Computed values

When Fe2MnSi (space group No. 40) is calculated with r2SCAN, the E_form is -0.16 eV per atom. We ran PBEsol on As2NbP2Ta3 (space group No. 8) and found that its E_form is -0.83 eV per atom. We ran rev-vdW-DF2 on CrTe6V2 (space group No. 12) (remark: doubtful) and found that its E_form is -0.26 eV per atom. When ordered Hf0.25Ti0.75N (space group No. 65) is calculated with PBEsol, the E_form is -1.88 eV per atom. When La3Se2SF3 (space group R32) is calculated with r2SCAN, the E_form is -3.35 eV per atom. We ran r2SCAN on lead metaniobate (space group No. 162) and found that its E_form is -2.59 eV per atom. In experiments on In3Ni2 (P-3m1), the formation enthalpy is -103.6 kJ/mol (298.15 K, experimental value quoted from Schmid). We ran MS1 on In3Ni2 (space group No. 164) (remark: doubtful: it includes the strain energy of another functional's geometry) and found that its E_form is -0.20 eV per atom. We ran LDA on LuNi4Ga2Al (space group R-3m) (remark: doubtful: it includes the strain energy of another functional's geometry) and found that its E_form is -0.53 eV per atom. When AsBaCeP (space group No. 216) is calculated with r2SCAN+rVV10, the E_form is -1.46 eV per atom. When C20H18N4NiO6 (space group P-1) is calculated with r2SCAN+rVV10, the E_form is -0.29 eV per atom. We ran r2SCAN on AuFe4Zr (space group No. 216) and found that its E_form is -0.15 eV per atom. We ran r2SCAN on CeNp2Zr3N6 (space group C2/m) and found that its E_form is -1.82 eV per atom. As measured, Sm2S3 (phase not stated) has a formation enthalpy of -1058 kJ/mol, or -2.193 eV/atom (298.15 K). We ran HSE06 on α-samarium(III) sulfide (non-spin-polarized) and found that its E_form is -2.33 eV per atom. When AlCo3W2 (space group No. 123) is calculated with TPSS (remark: doubtful: it includes the strain energy of another functional's geometry), the E_form is -0.18 eV per atom. When CdNaS3Sb (space group No. 15) is calculated with r2SCAN, the E_form is -0.80 eV per atom. When RuIr4Ga5 (space group P4/mmm) is calculated with r2SCAN, the E_form is -0.45 eV per atom. Experiment gives SnTe (Fm-3m) a formation enthalpy of -61.1 kJ/mol (cubic). We ran LDA on cubic tin(II) telluride and found that its E_form is -0.27 eV per atom. When Al8P5Sb3 (space group Pm) is calculated with PET-OMAD-S (machine-learned potential), the E_form is -0.35 eV per atom. When LaNiP2Ru (space group No. 119) is calculated with PBEsol, the E_form is -1.02 eV per atom. When As2O2S (space group No. 1) is calculated with r2SCAN+rVV10, the E_form is -0.89 eV per atom. When Co2HfSi2 (space group No. 139) is calculated with r2SCAN, the E_form is -0.70 eV per atom. We ran r2SCAN+rVV10 on As3Sr3Zn (space group No. 64) and found that its E_form is -1.13 eV per atom. We ran HSE06 on CsScTe2 (space group No. 166) and found that its E_form is -1.43 eV per atom. We ran PBEsol on CoNi4Cu3 (space group Cmm2) and found that its E_form is 0.05 eV per atom. When Ag5Pd3Al (space group Imm2) is calculated with r2SCAN, the E_form is -0.20 eV per atom. We ran r2SCAN on O7Sc2Sr3 (space group No. 139) and found that its E_form is -3.01 eV per atom. We ran PBEsol on Al3Ca4GaO10 (space group No. 12) and found that its E_form is -2.91 eV per atom. When NbWS3Se (space group P3m1) is calculated with rVV10, the E_form is -0.92 eV per atom. We ran r2SCAN+rVV10 on perovskite CaZrS3 (space group Pnma) and found that its E_form is -2.06 eV per atom. We ran PET-MAD-S 1.6 (machine-learned potential) on In3GaAsSb3 (space group R3m) and found that its E_form is -0.25 eV per atom. We ran PBEsol on Cu4Sc3Ti (space group No. 123) and found that its E_form is -0.21 eV per atom. We ran AM05 on AgAl2CuS2Te2 (space group No. 1) (ordered P1 structure with 58% unlike-atom pairs) (remark: doubtful: it includes the strain energy of another functional's geometry) and found that its E_form is -0.44 eV per atom.